First-principles data

PBEsol gives fcc K a lattice constant a of 6.576 Å, a density of 0.913 g/cm³ and a mean distance to the nearest neighbour of 4.650 Å. In experiments on K (bcc, Im-3m), the density is 0.86 g/cm³.
PBEsol predicts that tetragonal ordered TiPtGe0.5Si0.5 (No. 115) has a lattice constant a of 4.155 Å, a lattice constant c of 5.883 Å, a density of 9.589 g/cm³, a mean distance to the nearest neighbour of 2.538 Å, a shortest distance from Ti to its first shell of neighbours of 2.522 Å and a longest distance from Ti to its first shell of neighbours of 2.570 Å.
PBEsol gives Al a lattice constant a of 4.015 Å, a density of 2.770 g/cm³, a mean distance to the nearest neighbour of 2.839 Å, a shortest distance from Al to its first shell of neighbours of 2.839 Å and a longest distance from Al to its first shell of neighbours of 2.839 Å. Experiment gives Al (Fm-3m) a = 4.05 Å (fcc, 298 K, X-ray diffraction) and a density of 2.699 g/cm³ (298 K, hard drawn).
PBEsol gives inverse perovskite K3AuO a lattice constant a of 5.205 Å, a density of 3.889 g/cm³ and a mean distance to the nearest neighbour of 2.818 Å. In experiments on K3AuO (Pm-3m), a = 5.24 Å (diffraction).
PBE+D3(BJ) predicts that monoclinic ordered Hf0.5Zr0.5Se1.5Te0.5 (No. 6) has a lattice constant a of 6.261 Å, a lattice constant b of 3.748 Å, a lattice constant c of 6.527 Å, a density of 6.876 g/cm³, a mean distance to the nearest neighbour of 2.700 Å and a β of the conventional cell of 90.07 °.
PBEsol predicts that cubic PbTiO3 (No. 221) (at 2.5 gigapascals) has a lattice constant a of 3.902 Å, a density of 8.473 g/cm³, a mean distance to the nearest neighbour of 2.112 Å, a shortest distance from O to its first shell of neighbours of 1.951 Å, a longest distance from O to its first shell of neighbours of 1.951 Å and a change in volume of -1.252 %. Experiment gives PbTiO3 (P4mm) at ambient pressure a density of 7.94 g/cm³. Experiment gives PbTiO3 (cubic perovskite, Pm-3m) at ambient pressure a = 3.96 Å.
PBEsol gives ZnGeN2 (R-3m) a lattice constant a of 2.957 Å, a lattice constant c of 15.07 Å, a density of 7.249 g/cm³, a mean distance to the nearest neighbour of 2.078 Å, a shortest distance from Zn to its first shell of neighbours of 2.213 Å and a longest distance from Zn to its first shell of neighbours of 2.213 Å.
PBEsol gives rock salt LaTe (-4.5% (111) biaxial strain) a lattice constant a of 6.360 Å, a density of 6.943 g/cm³, a mean distance to the nearest neighbour of 3.180 Å, a shortest distance from La to its first shell of neighbours of 3.180 Å, a longest distance from La to its first shell of neighbours of 3.180 Å and a strain normal to the (111) plane of 7.088 %. When unstrained LaTe (NaCl structure, Fm-3m) is measured, a = 6.42 Å (X-ray powder diffraction). When unstrained LaTe (cubic, Fm-3m) is measured, the density is 6.68 g/cm³ (theoretical density).
PBEsol gives tetragonal Cu-Zr-Pd compound Cu2ZrPd (No. 123) a lattice constant a of 4.218 Å, a lattice constant c of 3.319 Å, a density of 9.133 g/cm³ and a mean distance to the nearest neighbour of 2.684 Å.
PBEsol gives Pt (at 2.5 gigapascals) a lattice constant a of 3.906 Å, a density of 21.75 g/cm³, a mean distance to the nearest neighbour of 2.762 Å, a shortest distance from Pt to its first shell of neighbours of 2.762 Å, a longest distance from Pt to its first shell of neighbours of 2.762 Å and a change in volume of -0.842 %. In the lab, Pt (cubic, Fm-3m) at ambient pressure shows a = 3.923 Å (300 K). In the lab, Pt (fcc, Fm-3m) at ambient pressure shows a density of 21.4 g/cm³ (293 K).
rev-vdW-DF2 predicts that rhombohedral CrBr3 has a lattice constant a of 6.322 Å, a lattice constant c of 18.22 Å, a density of 4.610 g/cm³, a mean distance to the nearest neighbour of 2.503 Å and a mean spacing of the layers of 6.073 Å. As measured, CrBr3 (R-3) has a = 6.26 Å (hR8) and a density of 4.68 g/cm³ (hexagonal, 298 K).
r²SCAN gives trigonal Al3NP2 (No. 156) (+0.8% (11-20) biaxial strain) a lattice constant a of 3.626 Å, a lattice constant c of 9.030 Å, a density of 2.552 g/cm³, a mean distance to the nearest neighbour of 2.132 Å, a shortest distance from N to its first shell of neighbours of 1.898 Å and a longest distance from N to its first shell of neighbours of 2.189 Å.
PBEsol predicts that tetragonal Al2BAs3 (No. 119) (-1% (110) biaxial strain) has a lattice constant a of 3.766 Å, a lattice constant c of 16.46 Å, a density of 4.120 g/cm³, a mean distance to the nearest neighbour of 2.294 Å, a shortest distance from B to its first shell of neighbours of 2.188 Å and a longest distance from B to its first shell of neighbours of 2.188 Å.
PBEsol predicts that trigonal ZnSiN2 (No. 156) (at 1.5 gigapascals) has a lattice constant a of 3.035 Å, a lattice constant c of 5.198 Å, a density of 4.864 g/cm³, a mean distance to the nearest neighbour of 1.777 Å, a shortest distance from N to its first shell of neighbours of 1.652 Å and a longest distance from N to its first shell of neighbours of 2.073 Å.
PBEsol gives tetragonal ordered In0.5Al0.5Sb (No. 115) a lattice constant a of 4.482 Å, a lattice constant c of 6.338 Å, a density of 5.026 g/cm³ and a mean distance to the nearest neighbour of 2.716 Å.
PBEsol predicts that orthorhombic ordered Hf0.5Ti0.5Si2 (No. 22) has a lattice constant a of 4.891 Å, a lattice constant b of 8.376 Å, a lattice constant c of 8.683 Å, a density of 6.325 g/cm³ and a mean distance to the nearest neighbour of 2.574 Å.
PBEsol gives rhombohedral sodium indium selenide NaInSe2 (No. 166) (at 1 gigapascals) a lattice constant a of 3.947 Å, a lattice constant c of 20.68 Å, a density of 5.281 g/cm³, a mean distance to the nearest neighbour of 2.805 Å, a shortest distance from Na to its first shell of neighbours of 2.973 Å and a longest distance from Na to its first shell of neighbours of 2.973 Å. In experiments on NaInSe2 (R-3m) at ambient pressure, a = 3.972, c = 20.89 Å (diffraction).
PBEsol gives AuCu3-type YIn3 (Pm-3m) a lattice constant a of 4.566 Å, a density of 7.560 g/cm³ and a mean distance to the nearest neighbour of 3.229 Å. In the lab, it shows a = 4.594 Å (300 K, X-ray diffraction).
PBEsol predicts that Ga7AlP8 (P-4m2) has a lattice constant a of 3.850 Å and a lattice constant c of 21.76 Å.
PBEsol predicts that perovskite KMgF3 (Pm-3m) has a lattice constant a of 3.985 Å, a density of 3.160 g/cm³, a mean distance to the nearest neighbour of 2.157 Å, a shortest distance from K to its first shell of neighbours of 2.818 Å and a longest distance from K to its first shell of neighbours of 2.818 Å. In the lab, KMgF3 (Pm-3m) shows a = 3.973 Å (perovskite, pseudocubic one-formula cell) and a density of 3.188 g/cm³ (cubic perovskite, 293 K, X-ray density).
PBEsol gives α-MoB2 (No. 191) (at 20 gigapascals) a lattice constant a of 2.971 Å, a lattice constant c of 3.205 Å, a density of 7.966 g/cm³, a mean distance to the nearest neighbour of 1.926 Å, a shortest distance from Mo to its first shell of neighbours of 2.348 Å and a longest distance from Mo to its first shell of neighbours of 2.348 Å. Experimentally, MoB2 (AlB2 type, P6/mmm) at ambient pressure has a density of 7780 kg/m³, or 7.78 g/cm³. Experimentally, MoB2 (P6/mmm) at ambient pressure has a = 3.039 Å (powder, 300 K, X-ray diffraction).
PBE predicts that trigonal ordered Sn0.25Si0.25Ge0.5 (No. 156) has a lattice constant a of 4.180 Å, a lattice constant c of 20.50 Å, a density of 4.691 g/cm³, a mean distance to the nearest neighbour of 2.504 Å, a shortest distance from Sn to its first shell of neighbours of 2.610 Å and a longest distance from Sn to its first shell of neighbours of 2.685 Å.
PBEsol gives MgZn2O3 (I-4m2) (+4.5% uniaxial strain along [001]) a lattice constant a of 3.179 Å, a lattice constant c of 14.12 Å, a density of 4.727 g/cm³, a mean distance to the nearest neighbour of 1.975 Å, a shortest distance from O to its first shell of neighbours of 1.970 Å and a longest distance from O to its first shell of neighbours of 1.983 Å.
PBEsol gives C substituting for P (next to 6 Mn and 3 Ni) in MnNiP (P-62m) (1 in 9) a lattice constant a of 5.722 Å, a lattice constant c of 3.417 Å, a mean distance from the doped site to its 9 nearest neighbours of 2.314 Å and a change in volume per atom of -1.592 %.